formula & space group & case & measured & theory & result \\
\hline
chalcopyrite silver aluminum sulfide & - & - & band gap = 3.19 eV (the energy of the direct band-edge exciton, at 300 K, by thermoreflectance spectroscopy, on a single crystal) & HSE06+D3 & calculated band gap E_g 3.29 eV \\
Hf2Ge & I4/mcm & +0.75% biaxial strain in the (001) plane & - & SevenNet-l3i5 (machine-learned potential) & strain energy per atom 1.689 meV/atom; mean in-plane stress (negative in compression) 1.848 GPa \\